In experiments on Re (P63/mmc) at ambient pressure, the standard entropy is 8.73 cal/(mol K) (298.15 K). When hcp rhenium (Re) [P63/mmc, No. 194] (at p = 2 GPa) is calculated with PET-OMAD-S (machine-learned potential), the entropy at 298.15 K is 37.41 J/(mol K).
In the lab, AlN (P63mc) at ambient pressure shows a standard entropy of 20.2 J/(mol K) (single crystal, 298 K). We ran PET-OMAD-S (machine-learned potential) on wurtzite aluminium nitride (AlN) [P63mc, No. 186] (at p = 10 GPa) and found that its entropy at 298.15 K is 20.20 J/(mol K).
When trigonal Bi2 Ca1 Mg2 [P-3m1, No. 164] (at p = 2 GPa) is calculated with PET-OMAD-S (machine-learned potential), the entropy at 298.15 K is 194.25 J/(mol K).
When hexagonal rhenium diboride (ReB2) [P63/mmc, No. 194] is calculated with PET-OMAD-S (machine-learned potential), the entropy at 298.15 K is 39.72 J/(mol K).
We ran PET-OMAD-S (machine-learned potential) on rhombohedral strontium nitride chloride (Sr2NCl) [R-3m, No. 166] and found that its entropy at 298.15 K is 131.48 J/(mol K).
In experiments on MgSiO3 (R-3) at ambient pressure, the standard entropy is 53.7 J/(mol K) (298.15 K, thermal relaxation calorimetry). When akimotoite (magnesium metasilicate) (MgSiO3) (at p = 9 GPa) is calculated with PET-OMAD-S (machine-learned potential), the entropy at 298.15 K is 51.10 J/(mol K).
We ran DFT (PBEsol) on WMoSi4 [P4/mmm] and found that its entropy at 298.15 K is 123.72 J/(mol K).
In the lab, HfB2 (P6/mmm) at ambient pressure shows a standard entropy of 10.2 cal/(mol K) (298 K). When AlB2-type hafnium diboride (HfB2) (at p = 10 GPa) is calculated with DFT (PBEsol), the entropy at 298.15 K is 39.54 J/(mol K).